Computed values

compound & space group & case & method & remark & result & measured \\
\hline
SrHfO$_{3}$/KNbO$_{3}$ heterojunction on NdScO$_{3}$(001) & - & - & a dielectric-dependent hybrid with spin–orbit coupling & - & hole barrier from the first layer into the second -0.504 eV; computed first layer's gap 6.321 eV; computed second layer's gap 2.856 eV & - \\
BiGaTeO$_{6}$ & No. 149 & (0001) surface plane, top layer half a layer of Bi, then 3 O & DFT (r2SCAN) & - & surface energy 0.8 J/m² & - \\
Nd$_{2}$OSeF$_{2}$ & No. 176 & - & DFT (r2SCAN) & - & bulk over shear modulus 1.87; longitudinal sound speed 4.85 km/s; transverse sound speed 2.71 km/s; mean sound speed 3.01 km/s; Debye temperature 343 K; minimum lattice thermal conductivity 0.83 W/(m K) & - \\
F-43m AgI(110) on P-4m2 InGaSb2(100) [zincblende (110)] & - & - & r2SCAN+rVV10 with HSE06 band edges & not checked against measurements & valence offset (film less substrate) -1.25 eV; conduction offset (film less substrate) 0.91 eV & - \\
monoclinic As$_{2}$Se$_{3}$(010) covered by δ-Ni$_{2}$Si(001) & - & - & r2SCAN+rVV10 with HSE06 band edges & this method failed a lab check: a barrier's change between two metals on one substrate & electron barrier 1.14 eV; hole barrier 0.82 eV & - \\
NbSe2Cl2 & P-1 & holes & r2SCAN with spin–orbit coupling & The undoped crystal's own electrons and holes change the coefficient by 10 μV/K or more up to 10¹⁸ per cm³ at 900 K, and the second set's often at heavier doping and lower temperature too. Those values hang on the gap, and on giving electrons and holes the same relaxation time. r2SCAN usually makes a gap too narrow. HSE06 gives these bands a gap of 1.87 eV & Seebeck coefficient at 600 K (doping 1e+18 per cm³) 727 μV/K; Seebeck coefficient at 600 K (doping 1e+19 per cm³) 529 μV/K; Seebeck coefficient at 600 K (doping 1e+20 per cm³) 331 μV/K; Seebeck coefficient at 600 K (doping 1e+21 per cm³) 133 μV/K & - \\
Ti$_{3}$V$_{2}$N$_{4}$ & No. 12 & at 8 GPa & hybrid DFT (HSE06) & - & density of states within about 0.2 eV of the Fermi level 0.159 states/eV per atom & - \\
ThTcGaH2 & Cmcm & - & DFT (r2SCAN) & - & net moment 0.0 μB per atom & - \\
PbSnTe$_{2}$ & No. 123 & - & r2SCAN+rVV10 & - & net moment 0.0 μB per atom & - \\
ZrMo$_{2}$N$_{3}$ & No. 187 & - & DFT (PBEsol) & - & lowest optical phonon at the zone centre (negative if imaginary) 70.06 cm⁻¹ & - \\
amorphous Si$_{0.9}$Zr$_{0.1}$O$_{0.49}$N & - & - & r2SCAN with HSE06's shift & a learned potential made the glass & computed Tauc gap 3.519 eV; refractive index at 633 nm 1.949 & - \\
antiperovskite Ca$_{3}$SnO & - & -4.5% uniaxial strain along [111] & DFT (r2SCAN) & - & lattice constant a 4.771 Å; density 3.906 g/cm³; mean distance to the nearest neighbour 2.571 Å; shortest distance from Sn to its first shell of neighbours 3.314 Å; longest distance from Sn to its first shell of neighbours 3.432 Å; mean transverse strain 0.749 % & unstrained Ca3SnO (cubic antiperovskite, Pm-3m): a = 4.83 Å \\
Mn3W2O8 & C2/c & - & r2SCAN+U & - & net moment 0.0 μB per atom & - \\
Tl$_{2}$HgAuCl$_{6}$ & No. 12 & - & hybrid DFT (HSE06) & - & sizes of the largest moments within atomic spheres (Au) 0.44 μB & - \\
ZrTiMoO$_{6}$ & No. 7 & - & r2SCAN+U and HSE06 & signs depend on the cell's orientation & piezoelectric strain coefficient (d31) 0.0 pC/N; piezoelectric strain coefficient (d32) -0.2 pC/N; piezoelectric strain coefficient (d33) 0.3 pC/N; piezoelectric strain coefficient (d35) -1.4 pC/N & - \\
TbBS3 & Pna21 & - & DFT (r2SCAN) & - & mean phonon frequency (Tb) 97 cm-1; mean phonon frequency (B) 624 cm-1; mean phonon frequency (S) 260 cm-1 & - \\
Sr$_{2}$Mg$_{6}$AgZn & No. 166 & - & DFT (r2SCAN) & - & energy of formation -0.1 eV per atom & - \\
CsTlTaCl6 & P3m1 & -3% biaxial strain in the (0001) plane & DFT (r2SCAN) & - & density of states within about 0.2 eV of the Fermi level 1.024 states/eV per atom; energy relative to the unstrained cell 8.544 meV/atom; mean in-plane stress, positive in tension -1.565 GPa & - \\
AgAuZn$_{6}$ & No. 187 & - & DFT (r2SCAN) & - & interband ε2 (3 eV) 15; interband ε2 (5 eV) 2.6 & - \\